Calculated properties

crystal, space group, system, method, average volume per atom [Å³ per atom], observed
Li3Sr2Cu2N3, Cmmm, -, r2SCAN, 14.8, -
δ-AuSn, -, +0.8% (11-20) biaxial strain, PBE, 24.2, unstrained AuSn (P63/mmc): volume = 22.35 Å³/atom (diffraction)
Al₂GaNP₂, "P3m1, No. 156", -2.25% (0001) biaxial strain, r2SCAN, 16.3, -
La₂PdTe₃, "P3m1, No. 156", -, PBE, 37.2, -
Nb₄TaTe₄, "I4/m, No. 87", nonmagnetic calculation, r2SCAN, 22.1, -
Gd₂O₆U, "Immm, No. 71", -, r2SCAN, 12.9, -
BeLaSi₃, "I4mm, No. 107", -, r2SCAN, 17.5, -
ordered InP₀.₅Sb₀.₅, "R3m, No. 160", -, PBEsol, 29.8, -
AlCs₂F₆Na, "Fm-3m, No. 225", -, HSE06, 16.2, AlCs2F6Na (R-3m): volume = 16.42 Å³/atom (diffraction)
antifluorite dimagnesium germanide, "Fm-3m, No. 225", at a pressure of 4.5 GPa, PBEsol, 19.9, -
BH₂P, "P3m1, No. 156", -, r²SCAN+rVV10, 10.8, -
B₂GdW, "Pmmn, No. 59", -, r2SCAN, 14.2, -
Al₂AsCuSe₂, "I-4m2, No. 119", -, r2SCAN, 22.0, -
B3 aluminium phosphide, -, -, PBE, 20.9, -
Bi₂NaO₆Ta, "R3, No. 146", -, HSE06, 14.6, -
BaIr4B4, P42/n, -, PBE, 13.6, -